Simulation summary

crystal	symmetry	system	theory	volume [Å³/atom]	experiment
Ag2MnTeO6	P-31c, trigonal	-	r2SCAN meta-GGA	12.7	-
Sn2S3Se	Pm	-	r2SCAN+D3(BJ)	23.8	-
In3P2As	P-3m1	-1% uniaxial strain along [0001]	GFN1-xTB (tight binding)	19.7	-
C3H5CuIN3S	P21/c	-	r2SCAN+rVV10	13.1	volume 13.71 Å³/atom (293 K, diffraction)
In5GaNAs5	Cm	at 4 GPa	r2SCAN meta-GGA	23.7	-
CsGeTeS2	P1, triclinic	-	r2SCAN-L	35.3	-
Ac2CuSbS5	Cmc21, orthorhombic	-	r2SCAN meta-GGA	23.8	-
CdCl2-type NiI2	R-3m	-	vdW-DF3-opt2	27.8	-
fcc Ru	-	biaxially strained by +1% in the (111) plane	DFT (PBEsol)	13.6	unstrained Ru (P63/mmc): volume 13.57 Å³/atom (diffraction)
LaCu2InO4	P-3m1, trigonal	biaxially strained by +1.5% in the (0001) plane	r2SCAN meta-GGA	16.3	-
SrCoNiAs2	I-4m2, tetragonal	-	r2SCAN meta-GGA	18.3	-
MgRuRhSb	F-43m, cubic	-	r2SCAN meta-GGA	15.4	-
ordered Sr0.5Ca0.5HfN2	P4mm, tetragonal	biaxially strained by +0.8% in the (001) plane	r2SCAN+D3(BJ)	16.2	-
Ta4ZrNbW2Co4	Amm2, orthorhombic	-	r2SCAN meta-GGA	15.2	-
Pd8GaSn2	Immm	-	r2SCAN meta-GGA	16.2	-
Li2SiO3	Cmc21, orthorhombic	-	PBE0	9.8	volume 9.83 Å³/atom (298 K, diffraction)
Hf4Ir4BiSb3	P-43m, cubic	-	r2SCAN-L	21.3	-
LaSbO3	R3m	-	r2SCAN meta-GGA	20.7	-
Fe4ZnGa3	R-3m, rhombohedral	uniaxially strained by -1.6% along [1-100]	PET-OMat-S (machine-learned potential)	12.7	-
Ga0.491Al0.509As	F-43m	random alloy	r2SCAN meta-GGA	22.8	-
Sn2TeS6	P-31m	-	HSE06+D3	24.0	-
Ag3TaSSe3	R3m, rhombohedral	biaxially strained by -2% in the (11-20) plane	PET-OMat-S (machine-learned potential)	29.5	-
BaSrGa	I4mm, tetragonal	-	r2SCAN+rVV10	39.6	-
K3NpF6	P21/c, monoclinic	-	r2SCAN+U	19.6	-